First-principles data

| Compound | Symmetry | Case | measured | Method | Remark | Result |
|---|---|---|---|---|---|---|
| NbWSe4 | Pmmn | - | - | rev-vdW-DF2 | - | ΔHf -0.70 eV per atom |
| NbGeO4 | No. 113 | superlattice period 2 + 2 | - | PBEsol+DMFT | - | largest long-lived d-shell local moment in the paramagnetic state 0.556 Bohr magnetons; largest instantaneous d-shell moment m_inst 1.472 Bohr magnetons; quasi-particle mass in units of the bare band mass 2.261 |
| Ba2ZnSi2S7 | C2/c | at 300 K | - | r2SCAN+rVV10 | - | lattice thermal conductivity along the a axis within a single 100 nm grain 1.3 W/m·K; intragrain lattice thermal conductivity along b for a grain size of 100 nm 1.0 W/m·K; lattice contribution to the thermal conductivity along c within one grain of size 100 nm 1.4 W/m·K |
| Fr2RbSiF7 | No. 65 | - | - | DFT-r2SCAN | - | computed band gap 5.93 eV |
| CrInO4 | No. 164 | - | - | vdW-DF | doubtful | hole eff. mass (directional harmonic avg.) 4.088 m_0 |
| WTe2 | No. 187 | - | - | r2SCAN+rVV10 | - | computed smallest direct gap 1.099 eV |
| Rb6Sn3Cl14 | No. 143 | - | - | r2SCAN+rVV10 | - | avg. Bader vol. (Rb) 28.1 Å^3; avg. Bader vol. (Sn) 24.3 Å^3; avg. Bader vol. (Cl) 36.3 Å^3 |
| Ca2Cu15Ga2 | No. 166 | - | - | DFT-r2SCAN | - | Fermi-level DOS projected onto Ca 3d orbitals (per eV per Ca atom) 0.34; Fermi-level DOS projected onto Cu 3d orbitals (per eV per Cu atom) 0.11; Fermi-level DOS projected onto Ga 4s orbitals (per eV per Ga atom) 0.066; Fermi-level DOS projected onto Ga 4p orbitals (per eV per Ga atom) 0.71 |
| Rh(111) on Ga2O3(11−20) (corundum structure) | - | - | - | r2SCAN+rVV10 with HSE06 band edges | - | barrier height ΦBn 1.30 eV |
| (100)-oriented K2NaSbO4 surface | No. 82 | thickness t = 9.2 Å | - | DFT (LDA) | - | E_vac − E_CBM 3.41 eV |
| BiVO4 | No. 14 | - | BiVO4 (pucherite, Pbcn): density = 6.63 g/cm³ (calculated from unit cell, X-ray) | DFT-r2SCAN | - | ρ 5.84 g/cm³; energy relative to the most stable decomposition products 51 meV per atom; crystal binding energy relative to isolated atoms 5.12 eV per atom |
| PbGe4SeSTe3 | No. 8 | - | - | PET-OMAD-S (machine-learned potential) | - | mean atomic volume 25.3 A^3/atom |
| MgI2/SbI3 heterobilayer | - | - | - | r2SCAN+rVV10 | - | interfacial binding energy (Eb) 8.90 meV/Å^2; interlayer distance 3.83 Å; interface dipole -0.0319 eV |
| CsTbS2 | No. 166 | electrons as charge carriers | - | r2SCAN + spin-orbit coupling | - | thermopower S with 1e+18 carriers/cm³ at 600 K -604 uV/K; thermopower S with 1e+19 carriers/cm³ at 600 K -407 uV/K; thermopower S with 1e+20 carriers/cm³ at 600 K -216 uV/K; thermopower S with 1e+21 carriers/cm³ at 600 K -71 uV/K |
| Sr6Au2S | No. 58 | - | - | DFT-r2SCAN | - | NN Sr–S separation 3.01 Å; NN Sr–Au separation 3.11 Å |
| MgAs2O6 | No. 12 | - | - | DFT-PBEsol | - | minimum optical phonon frequency ω_min at the Γ point (imaginary modes negative) 88.50 cm-1; average high-frequency dielectric constant 3.474; zero-frequency electronic refractive index (directional average) 1.864 |
| HfTi3O5 | No. 14 | - | - | r2SCAN+U | the magnetic order is undecided | net magnetic moment μ 0.00 μB/atom |
| A15 Ti3Pt | - | (111) biaxial strain, ε = +1% | unstrained Ti3Pt (Pm-3n): volume = 15.91 Å³/atom (diffraction) | DFT (LDA) | - | mean atomic volume 15.2 A^3/atom |
| Nd2Te3 | No. 62 | - | a = 12.186, b = 4.387, c = 11.869 Å (153 K, diffraction, on the paper's own axes) | optB88-vdW | - | cell parameter a 12.360 Å; unit-cell edge length b 4.428 Å; unit-cell parameter c 12.017 Å |
| TiV2O4 | No. 227 | - | - | r2SCAN+U | - | computed band gap 1.32 eV |
| RbEr2Cu3S5 | Cmcm | - | - | DFT-r2SCAN | - | 11 component of the elastic stiffness tensor in Voigt notation 138 GPa; 12 component of the elastic stiffness tensor in Voigt notation 48.4 GPa; 13 component of the elastic stiffness tensor in Voigt notation 16.7 GPa; 22 component of the elastic stiffness tensor in Voigt notation 109 GPa; 23 component of the elastic stiffness tensor in Voigt notation 30.8 GPa; 33 component of the elastic stiffness tensor in Voigt notation 121 GPa |
| LaNi4Al6 | No. 187 | - | - | DFT-r2SCAN | - | ε2 at 3 eV excluding the intraband (Drude) term 15; ε2 at 5 eV excluding the intraband (Drude) term 8.8 |
| In3As2P | No. 36 | - | - | DFT-PBEsol | - | ΔHf -0.19 eV per atom |
| Zn5Se4S | No. 160 | H_i center | - | DFT-HSE06 | - | transition level (+1/-1) above Ev 1.67 eV; transition level (+1/-1) below Ec 0.78 eV |
| Dy3GaTe2 | No. 12 | - | - | DFT-r2SCAN | - | ΔHf -1.32 eV per atom |
| TlHgCl3 | No. 62 | - | band gap = 2.74 eV (single crystal, 292 K, optical absorption edge) | DFT-PBEsol | - | computed band gap 2.53 eV |
| Pt (100) on Ba2OTe (001) | - | - | - | r2SCAN+rVV10 | this method failed a lab check: work of separation | interface separation energy 1.52 J/m2 |
| CaZn2GaSi | I4mm | - | - | DFT-HSE06 | without LO-TO splitting | top zone-centre optical mode 350 cm-1 |
| YWN3 | No. 11 | 600 K | - | DFT-r2SCAN | - | size of cubic forces relative to harmonic forces in per cent for classical thermal motion 18; 4ph percentage of the scattering rate of heat-carrying modes 10; tunnelling contribution as a percentage of thermal conductivity 9 |
| Mg3InSn2 | No. 65 | 119Sn Mössbauer spectroscopy | - | DFT-r2SCAN | - | δIS (Sn, rel. to CaSnO3 or SnO2) 2.41 mm/s; quadrupole splitting ΔEQ of Sn 0.92 mm/s; Sn-site Vzz -11.1 ×10²¹ V/m²; Sn quadrupolar asymmetry parameter ηQ 0.02 |
| Zr2PdCu3Al2 | No. 156 | - | - | EAM (force field) | - | minimum optical phonon frequency ω_min at the Γ point (imaginary modes negative) 80.01 cm-1 |
| K11In(PO4)4 | No. 1 | - | - | r2SCAN+rVV10 | - | mean atomic volume 16.5 A^3/atom |